{"formula": "BeCl2", "sg": "P3121", "xc": "GGA-PBE", "remark": "doubtful", "hole eff. mass (directional harmonic avg.) [mₑ]": 4.243}
{"formula": "trigonal MgZnO2", "sg": "P3m1", "case": "ε = +4.5% along [0001], all other strain components zero", "xc": "LDA", "remark": "doubtful", "hole eff. mass (directional harmonic avg.) [mₑ]": 0.737}
{"formula": "rhombohedral NaNCO", "sg": "R3m", "case": "(0001) in-plane biaxial strain of +1.5%", "xc": "mBJ", "hole eff. mass (directional harmonic avg.) [mₑ]": 3.229}
{"formula": "zinc blende ZnSe", "observed": "hole mass 0.6 m_e (density-of-states)", "xc": "GGA-PBE", "hole eff. mass (directional harmonic avg.) [mₑ]": 0.210}
{"formula": "cubic silver hexachloroplatinate(IV)", "sg": "Fm-3m", "xc": "WC", "hole eff. mass (directional harmonic avg.) [mₑ]": 1.642}
{"formula": "KLaHfTiO6", "sg": "F-43m", "case": "at 9 GPa", "xc": "r2SCAN+rVV10", "remark": "doubtful", "hole eff. mass (directional harmonic avg.) [mₑ]": 1.262}
{"formula": "buetschliite (K2CaC2O6)", "case": "(0001) in-plane biaxial strain of -1.5%", "xc": "r²SCAN", "remark": "doubtful", "hole eff. mass (directional harmonic avg.) [mₑ]": 2.186}
{"formula": "ScY3O6", "sg": "P-3m1", "xc": "r2SCAN+rVV10", "remark": "doubtful", "hole eff. mass (directional harmonic avg.) [mₑ]": 2.392}
{"formula": "rhombohedral ScInN2", "sg": "R-3m", "xc": "r²SCAN", "hole eff. mass (directional harmonic avg.) [mₑ]": 0.430}
{"formula": "monoclinic Cu4In3AlO8", "sg": "C2/m", "case": "(001) in-plane biaxial strain of -0.75%", "xc": "GGA-PBEsol", "remark": "doubtful", "hole eff. mass (directional harmonic avg.) [mₑ]": 3.522}
{"formula": "GeSiO4", "sg": "P2", "case": "-1.5% uniaxial strain along [001]", "xc": "GGA-PBEsol", "remark": "doubtful", "hole eff. mass (directional harmonic avg.) [mₑ]": 4.566}
{"formula": "cubic cadmium(II) telluride", "case": "-3% [001] uniaxial strain", "observed": "unstrained CdTe (zincblende, F-43m): hole mass 0.63 m_e (300 K)", "xc": "r²SCAN", "hole eff. mass (directional harmonic avg.) [mₑ]": 0.202, "strain-induced change in total energy [meV per atom]": 2.273, "uniaxial stress (tension positive) [GPa]": -0.652}
{"formula": "HgZn3Se2Te2", "sg": "Pmm2", "case": "+1% uniaxial strain along [100]", "xc": "WC", "hole eff. mass (directional harmonic avg.) [mₑ]": 0.093}
{"formula": "K2Al2ZrO6", "sg": "R-3m", "xc": "GGA-PBEsol", "remark": "doubtful", "hole eff. mass (directional harmonic avg.) [mₑ]": 1.753}
{"formula": "rhombohedral ScAlN2", "sg": "R3m", "xc": "GGA-PBE", "remark": "doubtful", "hole eff. mass (directional harmonic avg.) [mₑ]": 4.323}
{"formula": "zinc-blende GaN", "sg": "F-43m", "observed": "C11 285 GPa (4.7 K, picosecond acoustics); GaN (F-43m): Young's modulus 293 GPa (film, Berkovich nanoindentation), C12 149 GPa (film, 515 nm, 295 K, surface Brillouin scattering); GaN (hexagonal, P63mc): shear modulus 121 GPa (Voigt average of measured single-crystal stiffnesses); GaN (wurtzite, P63mc): hole mass 0.8 m_e (approximate)", "xc": "GGA-PBEsol", "hole eff. mass (directional harmonic avg.) [mₑ]": 0.353, "Hill-averaged shear modulus GH [GPa]": 106.9, "Young's modulus E in the Hill approximation [GPa]": 269.7, "elastic stiffness c11 [GPa]": 271.1, "elastic stiffness c12 [GPa]": 146.9}
{"formula": "γ-copper monoiodide", "observed": "hole mass 1.4 m_e (γ)", "xc": "r²SCAN", "hole eff. mass (directional harmonic avg.) [mₑ]": 0.479}
{"formula": "monoclinic Na2H2OSe", "sg": "Pm", "case": "under 4 GPa pressure", "xc": "PBE+D3(BJ)", "hole eff. mass (directional harmonic avg.) [mₑ]": 0.789}
{"formula": "beta-cristobalite silicon(IV) oxide", "sg": "I-42d", "case": "+2% [001] uniaxial strain", "xc": "r²SCAN", "hole eff. mass (directional harmonic avg.) [mₑ]": 3.203}
{"formula": "rhombohedral germanium carbide", "sg": "R-3m", "case": "ε = +2.4% along [0001], all other strain components zero", "xc": "GGA-PBEsol", "remark": "doubtful: the gap is so narrow that the bands may be inverted", "hole eff. mass (directional harmonic avg.) [mₑ]": 0.300}
{"formula": "tetragonal Ga2AlAs2Sb", "sg": "I-4m2", "xc": "rSCAN", "hole eff. mass (directional harmonic avg.) [mₑ]": 0.127}
{"formula": "cubic carbon", "sg": "Fd-3m", "case": "+1.6% [001] uniaxial strain", "observed": "unstrained C (diamond, Fd-3m): hole mass 0.75 m_e (Hall effective mass)", "xc": "GFN1-xTB (tight binding)", "hole eff. mass (directional harmonic avg.) [mₑ]": 0.423, "strain-induced change in total energy [meV per atom]": 4.255, "uniaxial stress (tension positive) [GPa]": 15.35}
{"formula": "tetragonal dipotassium tetrabromopalladate", "sg": "P4/mmm", "case": "+2% [001] uniaxial strain", "xc": "r²SCAN", "remark": "doubtful", "hole eff. mass (directional harmonic avg.) [mₑ]": 3.700}
{"formula": "3C-gallium monophosphide", "case": "under 0.5 GPa pressure", "observed": "GaP (F-43m) at ambient pressure: hole mass 0.67 m_e (300 K)", "xc": "RPBE", "hole eff. mass (directional harmonic avg.) [mₑ]": 0.192}
{"formula": "tetragonal In3P2As", "sg": "I-4m2", "xc": "GGA-PBEsol", "remark": "doubtful: the gap is so narrow that the bands may be inverted", "hole eff. mass (directional harmonic avg.) [mₑ]": 0.052}
{"formula": "δ-GaSe", "sg": "P63mc", "case": "sheet, 1 layer", "xc": "r2SCAN+D3(BJ)-ATM", "hole eff. mass (directional harmonic avg.) [mₑ]": 2.518}
{"formula": "monoclinic InSc3O6", "sg": "Cm", "xc": "GGA-PBEsol", "hole eff. mass (directional harmonic avg.) [mₑ]": 3.362}
{"formula": "hexagonal zinc telluride", "sg": "P63mc", "observed": "ZnTe (zincblende, F-43m): hole mass 0.6 m_e", "xc": "LDA", "hole eff. mass (directional harmonic avg.) [mₑ]": 0.206}
{"formula": "trigonal InGaN2", "sg": "P3m1", "case": "(0001) in-plane biaxial strain of -1.2%", "xc": "GGA-PBEsol", "hole eff. mass (directional harmonic avg.) [mₑ]": 0.145, "Hill-averaged shear modulus GH [GPa]": 71.81, "Young's modulus E in the Hill approximation [GPa]": 188.3, "elastic stiffness c11 [GPa]": 264.2, "elastic stiffness c12 [GPa]": 119.6}
{"formula": "cubic potassium metatantalate", "xc": "r²SCAN", "remark": "doubtful", "hole eff. mass (directional harmonic avg.) [mₑ]": 1.469}
{"formula": "trigonal ScInAlN3", "sg": "P3m1", "xc": "GGA-PBEsol", "remark": "doubtful", "hole eff. mass (directional harmonic avg.) [mₑ]": 0.701}
{"formula": "orthorhombic Al2GaN3", "sg": "Immm", "xc": "r²SCAN", "hole eff. mass (directional harmonic avg.) [mₑ]": 0.718}